Q: What does r2SCAN+rVV10 give for orthorhombic ClF10Sb (space group Pbcm)?
A: The volume is 14.2 Å³/atom.

Q: What does r2SCAN+rVV10 give for monoclinic HfK2Sc2Te6 (space group C2/m)?
A: The volume is 33.9 Å³/atom.

Task: estimate the r2SCAN result for monoclinic NbPd2Pt2 (space group C2/m).
Answer: volume 15.4 Å³/atom

Task: estimate the r2SCAN result for monoclinic N8Sc4WY2 (space group C2/m).
Answer: volume 12.8 Å³/atom

Q: What does rVV10 give for hexagonal O2SnZn (space group P63mc)?
A: The volume is 15.9 Å³/atom.

Q: What does HSE06 give for CdSnO3 (space group Cmcm)?
A: The volume is 12.0 Å³/atom.

Q: What does r2SCAN give for Zr4AlC2P (space group P-6m2)?
A: The volume is 16.6 Å³/atom.

Task: estimate the PBEsol result for Y2WO6 (space group C2/m).
Answer: volume 12.9 Å³/atom
Measurements on Y2WO6 (P212121) find a volume of 13.01 Å³/atom (diffraction).